Simulation summary

crystal	space group	case	method	remark	calculated band gap [eV]	measured
InGa2AlSbP3	Pm	-	r2SCAN0	-	1.90	-
C16H16I2O14Zn2	C2	-	r2SCAN+rVV10	-	3.48	-
beta-Ni2As2O7	C2/m	-	r2SCAN+U	-	3.52	-
ordered Zn0.25Cd0.75O2	R-3	-	DFT-HSE06	-	3.39	-
YScS3 (yttrium scandium sulfide)	Pnma	-	DFT-r2SCAN	-	0.62	-
ZrPt2Ni	P4/mmm	-	DFT-HSE06	-	0.00	-
Co4NiVS8 (cobalt nickel vanadium sulfide)	R3m	+1% biaxial strain in the (0001) plane	r2SCAN+rVV10	doubtful: the gap is so narrow that the bands may be crossed or inverted	0.07	-
C4H10Cl2N10Zn	C2/c	+3.6% biaxial strain in the (001) plane	ωB97X	-	10.44	-
KRuBr6	F-43m	-	DFT-HSE06	-	0.70	-
Mo4GaSiC2	P-6m2	-	r2SCAN-L	-	0.00	-
CoAg3Cu2 intermetallic	P3m1	(11-20) face, 5.4 Å film	DFT-HSE06	-	0.00	-
rhombohedral Sb2Te3	R-3m	-	GW (G₀W₀@HSE06)	-	0.50	band gap 0.28 eV
NaLa2RuO6 (sodium lanthanum ruthenium oxide)	C2/m	-	DFT-HSE06	not the ground state	2.48	-
Mg2BeTe3 (magnesium beryllium telluride)	Cc	-	DFT-HSE06	-	3.08	-
WRuNi2 intermetallic	P4/mmm	-	HISS	-	0.00	-
Tl2MnI2Br4	C2/m	-	DFT-HSE06	-	0.42	-
CsAsSe3	P21	-	DFT-HSE06	-	2.08	-
Ac2La4O8IBr	I4/mmm	-	DFT-HSE06	-	3.97	-
CaMgS2 (calcium magnesium sulfide)	P4/mmm	-	DFT-r2SCAN	-	2.78	-
SrBiO3 (strontium bismuth oxide)	P21/c	-	DD-r2SCANH with spin-orbit coupling	-	1.31	-
Sc2Rh4Zn2B	I4/mmm	-	DFT-HSE06	-	0.00	-
MgCo4In3	P4/mmm	-	rVV10	-	0.00	-
Cs2CO3	Pnma	-	DFT-HSE06	-	4.78	-
(NH4)2Zn5(HPO3)6·4H2O	P-1	-	r2SCAN+rVV10	-	5.85	-
RbK2CeF8 (rubidium potassium cerium fluoride)	I-4m2	-	DFT-HSE06	-	0.20	-
Y3Mg3NiPt2 intermetallic	P-62m	-	DFT-r2SCAN	-	0.00	-
Mn2ScInO6 (manganese scandium indium oxide)	R3	-	DFT-HSE06	-	1.52	-
RhB (rhodium boride)	I41md	-	DFT-r2SCAN	-	0.00	-
CuTiO3 (copper titanium oxide)	P-1	-	r2SCAN+U	-	1.22	-
α-TeO2	P41212	-3% biaxial strain in the (110) plane, other dimensions held	DFT-HSE06	-	3.98	unstrained TeO2 (α, P41212): optical gap 3.75 eV
Ba2Fe4AsP3	Amm2	-	DFT-HSE06	-	0.00	-
RbIF	I4/mmm	-	DFT-HSE06	-	2.60	-